Computed values

MoCu2Al (F-43m)
functional: GGA-PBEsol
V/N: 13.2 Å3/atom

In1 K2 Li3 S4 (Ibam)
functional: r²SCAN
V/N: 22.4 Å3/atom

wurtzite AlN (P63mc), -1% biaxial strain in the (0001) plane
functional: MEAM (force field)
V/N: 10.3 Å3/atom
measured: unstrained AlN (P63mc): volume 10.43 Å³/atom (diffraction)

Al1 Ni4 Sc1 (F-43m)
functional: r²SCAN
V/N: 12.6 Å3/atom

body-centered cubic elemental rubidium, +0.8% biaxial strain in the (111) plane
functional: MACE-MPA-0 (machine-learned potential)
V/N: 88.9 Å3/atom
measured: unstrained Rb (Im-3m): volume 88.14 Å³/atom (77 K, diffraction)

NbMo (Pm-3m)
functional: SevenNet-l3i5 (machine-learned potential)
V/N: 17.1 Å3/atom

AuCu3-type YIn3 (Pm-3m), -1.5% biaxial strain in the (001) plane
functional: GGA-PBEsol
V/N: 23.3 Å3/atom
measured: unstrained YIn3 (Pm-3m): volume 24.33 Å³/atom (diffraction)

Hg4SeS3 (P-43m)
functional: GGA-PBEsol
V/N: 26.4 Å3/atom

Cs2 Nb1 O6 V1 (P21)
functional: r²SCAN
V/N: 19.4 Å3/atom

Nb1 O4 Pm1 (C2/c)
functional: r²SCAN
V/N: 13.2 Å3/atom

Ba2 H5 Ir1 (Cc)
functional: r²SCAN
V/N: 16.4 Å3/atom

Fe1 Li1 Ni2 O4 (Cmmm)
functional: r²SCAN+U
V/N: 9.1 Å3/atom

rutile-type iridium(IV) oxide, at 6 GPa
functional: GGA-PBEsol
V/N: 10.3 Å3/atom
measured: IrO2 (P42/mnm) at ambient pressure: volume 10.68 Å³/atom (diffraction)

F4 I1 K1 O1 (Cm)
functional: r²SCAN
V/N: 17.4 Å3/atom

ordered Sc0.5In0.5N (P3m1), +2.4% biaxial strain in the (0001) plane
functional: GGA-PBE
V/N: 15.5 Å3/atom

indium mononitride, +1.5% biaxial strain in the (0001) plane
functional: PET-OMAD-S (machine-learned potential)
V/N: 15.8 Å3/atom
measured: unstrained InN (P63mc): volume 15.39 Å³/atom (diffraction)